When LaRhH in Cmcm is calculated with r2SCAN, the cell volume per atom is 16.6 Å³/atom.
Measurements on Sb2Se3 (Pnma) find a volume of 27.09 Å³/atom (diffraction). We ran r2SCAN+rVV10 on Sb₂Se₃ in P2₁/c and found that its cell volume per atom is 28.6 Å³/atom.
We ran r2SCAN+U on BaMgVF₆ in P3̄1c and found that its cell volume per atom is 15.6 Å³/atom.
We ran r2SCAN+U+rVV10 on NaIn₂TiBr₆ in P1̄ and found that its cell volume per atom is 30.2 Å³/atom.
When AlO in Imm2 ((010)-plane biaxial strain: -3%) is calculated with vdW-DF2, the cell volume per atom is 15.0 Å³/atom.
In experiments on OsTe2 (Pa-3), the volume is 21.81 Å³/atom (diffraction). We ran r2SCAN+rVV10 on marcasite-type OsTe₂ and found that its cell volume per atom is 23.0 Å³/atom.
We ran r2SCAN+rVV10 on ErZrSbO₅ in Pca2₁ and found that its cell volume per atom is 15.5 Å³/atom.
Measurements on CaTiF6 (R-3m) find a volume of 16.99 Å³/atom (diffraction). When CaTiF₆ in R3̄ is calculated with LDA (remark: doubtful: it relaxed to a cell whose proportions differ from the given one's by over 8%), the cell volume per atom is 13.6 Å³/atom.
We ran r2SCAN+rVV10 on KTlCd2Cl6 in C2/c and found that its cell volume per atom is 27.6 Å³/atom.
We ran HSE06+D3(BJ) on PoTeSe₄ in C2 and found that its cell volume per atom is 26.9 Å³/atom.
We ran r2SCAN+U on Ra₂CuO₃ in Immm and found that its cell volume per atom is 18.5 Å³/atom.
When Cs₃InBr₆ in P4₂/m is calculated with r2SCAN+rVV10, the cell volume per atom is 36.5 Å³/atom.
When Ni14RhAu in Amm2 is calculated with r2SCAN, the cell volume per atom is 11.3 Å³/atom.
When As₂PoTe₂ in R3̄m is calculated with r2SCAN+D4, the cell volume per atom is 29.2 Å³/atom.
When Nb₄SiC₂P in P6̄m2 is calculated with r2SCAN, the cell volume per atom is 13.8 Å³/atom.
We ran rVV10 on SnGeSe₂ in P4/mmm and found that its cell volume per atom is 26.4 Å³/atom.
We ran r2SCAN+rVV10 on Ni₄RuTa₃Te₄ in P2/m and found that its cell volume per atom is 19.1 Å³/atom.
We ran EAM (force field) on Mg₂NiCu₃ in R3̄m and found that its cell volume per atom is 15.1 Å³/atom.
Experimentally, Ba2BiRuO6 (Cmcm) has a volume of 15.85 Å³/atom (293 K, diffraction). When Ba₂BiRuO₆ in Fm3̄m is calculated with r2SCAN, the cell volume per atom is 15.3 Å³/atom.
We ran BEEF-vdW on Ir5Ni in P4/mmm (-2% biaxial strain in the (110) plane) and found that its cell volume per atom is 13.7 Å³/atom.
We ran r2SCAN+rVV10 on CrNpSe4 in P2/m and found that its cell volume per atom is 25.0 Å³/atom.
We ran PBEsol on YRu₂Hg₃ in P6/mmm and found that its cell volume per atom is 20.1 Å³/atom.
When YNiHfN₃ in Pnma is calculated with r2SCAN, the cell volume per atom is 11.4 Å³/atom.
We ran r2SCAN on NbW₄CrN₆ in P6̄m2 (FM) and found that its cell volume per atom is 10.2 Å³/atom.